Simulation summary

Compound	Symmetry	Case	Functional	Remark	Result	expt.
monoclinic Bi<sub>3</sub>S<sub>3</sub>SbTe<sub>3</sub>	Pm	-1.6% strain applied along the [010] axis	r2SCAN+D3(BJ)	-	lattice constant a 7.232 Å; lattice constant b 4.090 Å; lattice constant c 10.41 Å; density 6.826 g/cm³; mean distance to the nearest neighbour 2.893 Å; shortest distance from Sb to its first shell of neighbours 2.678 Å	-
monoclinic AgGa<sub>4</sub>Zn	P2/c	-	r²SCAN	-	states at the Fermi level 0.32 per eV per atom	-
orthorhombic Cd<sub>2</sub>Se<sub>3</sub>Zn	Imm2	(100) slab, terminated by Cd2Se3Zn over Cd2Se3Zn, from the bulk band edges	HSE	-	surface ionization energy 6.23 eV	-
cubic CuI(100) covered by bct In(001), lattice match 4	-	-	r2SCAN+rVV10	-	shortest distance across 2.56 Å; interface dipole -0.977 eV	-
orthorhombic silicon diarsenide	-	-	r2SCAN+rVV10	-	mean Bader charge (Si) 1.06 e; mean Bader charge (As) -0.53 e	-
orthorhombic silicon carbide	Imm2	ε<sub>biax</sub> = +1.6% in the (100) plane	GGA-PBEsol	-	calculated band gap 0.19 eV	unstrained SiC (4H, P63mc): band gap = 3.2 eV (scanning tunnelling spectroscopy)
HfNi5B2	Immm	-	r²SCAN	-	interband ε2 (3 eV) 12; interband ε2 (5 eV) 7.2	-
Pt2GaSi	P21/m	neutral Si vacancy, 32-atom cell, from the pure elements	HSE	doubtful: it includes the strain energy of another functional's geometry	formation energy 2.71 eV	-
amorphous Zr2Al2O7	-	interstitial F	HSE	this method failed its lab check; a learned potential made the glass	standard deviation over sites of the transition level above valence band (0/-1) 0.17 eV	-
monoclinic nickel cobalt pyrophosphate	C2	-	r2SCAN+U	-	energy above hull 10 meV/atom; density 4.12 g/cm³	-
delafossite CrO<sub>2</sub>Pd	-	-	r2SCAN+U	-	mean on site force constant (Pd) 204 N/m; mean on site force constant (Cr) 381 N/m; mean on site force constant (O) 278 N/m	-
tetragonal AmBaFe<sub>2</sub>O<sub>5</sub>	P4/mmm	-	r2SCAN+U	-	electrons per atom (filled shells, Ba 5p) 5.9; band centre from the Fermi level (filled shells, Ba 5p) -13.20 eV; electrons per atom (filled shells, Fe 3d) 5.9; band centre from the Fermi level (filled shells, Fe 3d) -6.18 eV; electrons per atom (filled shells, Am 6d) 1.3; band centre from the Fermi level (filled shells, Am 6d) -5.13 eV	-
monoclinic BrCa<sub>4</sub>ClH<sub>6</sub>	C2/m	+3% strain applied along the [010] axis	B3PW91	-	calculated smallest direct gap 3.174 eV	-
Ta3W3Cr2	Immm	-	MACE-MPA-0 (machine-learned potential)	-	formation energy -0.03 eV/atom	-
hexagonal Se<sub>2</sub>SnTa	P-6m2	-2.25% strain applied along the [1-100] axis	r²SCAN	-	volume 23.3 Å³/atom	-
Li2PaPd5	I4/mmm, No. 139	-	r²SCAN	-	permittivity at 633 nm (ε1) 7.5; permittivity at 633 nm (ε2) 21	-
P63/mmc Zr2N2S(0001) on Pnma BaCO3(001)	-	-	r2SCAN+rVV10	-	work of separation 0.45 J/m²; shortest distance across 2.05 Å; interface dipole 2.12 eV	-
monoclinic Cd<sub>2</sub>MgTe<sub>3</sub>	Cc	(101) slab, terminated by Cd2MgTe3 over Cd2MgTe3, from the bulk band edges	r2SCAN+rVV10	-	surface electron affinity 3.97 eV	-
monoclinic Ag<sub>2</sub>HgSe<sub>3</sub>SnTe	Cm	-	HSE	-	formation energy -0.31 eV/atom	-
Ag4Ga3	R-3	-	r²SCAN	-	absorption of a small sphere in water (400 to 700 nm) 11 μm²/μm³; absorption of a small sphere in water (700 to 1350 nm) 2.2 μm²/μm³	-
trigonal MnO<sub>9</sub>Sb<sub>2</sub>Sr<sub>3</sub>	P-3m1	-	HSE	-	sizes of the largest moments within atomic spheres (Mn) 4.13 μB	-
orthorhombic Sb<sub>4</sub>Sc<sub>3</sub>Ti	Cmmm	-	r²SCAN	-	volume 24.5 Å³/atom	-
La3AuSnS7	P63	-	r²SCAN	signs depend on the cell's orientation	ions' part of the Pockels coefficient (r33) 1.07 pm/V; ions' part of the Pockels coefficient (r51) 0.05 pm/V; ions' part of the Pockels coefficient (r41) -0.21 pm/V; ions' part of the Pockels coefficient (r13) -0.74 pm/V	-
monoclinic C<sub>3</sub>Hf<sub>6</sub>NO<sub>2</sub>	C2/m	-	r²SCAN	-	formation energy -1.79 eV/atom	-
Nb2CoGa3	P63/mmc	-	r²SCAN	-	log moment slope with log volume 1.94; hydrostatic bulk modulus 173 GPa	-
Fe2B2O5	P1	-	r2SCAN+U	-	Neel temperature 25 K; mean field temperature 38 K; Curie Weiss temperature 4.1 K; magnon bandwidth 7.3 meV; fastest magnon speed 1.4 km/s; slowest magnon speed 0.63 km/s	-
hexagonal copper(I) phosphide	-	-	r²SCAN	-	mean Bader basin volume (Cu) 11.3 Å³; mean Bader basin volume (P) 15.1 Å³	-
tetragonal InNiTe<sub>2</sub>	I-42d	-	r2SCAN+rVV10	-	formation energy -0.23 eV/atom	-
cubic MoV<sub>3</sub>	Fm-3m	niobium at the molybdenum position (Nb<sub>Mo</sub>), 1/8 substitution	r²SCAN	-	substitution energy 0.54 eV	-
monoclinic Ca<sub>3</sub>Ni<sub>2</sub>O<sub>14</sub>Si<sub>4</sub>	C2/c	-	r2SCAN+U shifted to the HSE06 gap	-	calculated onset above band gap 0.20 eV; onset of direct absorption at 10 per μm 3.80 eV; direct absorption at 589 nm 0.00 per μm; efficiency of an ideal solar cell 0.5 μm thick by direct absorption 5.8 %	-
rhombohedral GaIn<sub>2</sub>Mg	R-3m	-	r²SCAN	-	calculated band gap 0.00 eV	-
rhombohedral Co<sub>10</sub>CrMn<sub>4</sub>Si<sub>5</sub>	R-3m	-	r2SCAN with spin–orbit coupling	-	magnetic anisotropy constant -0.063 MJ/m³; magnetic anisotropy energy -0.0057 meV per magnetic atom; spin magnetisation 1.28 T	-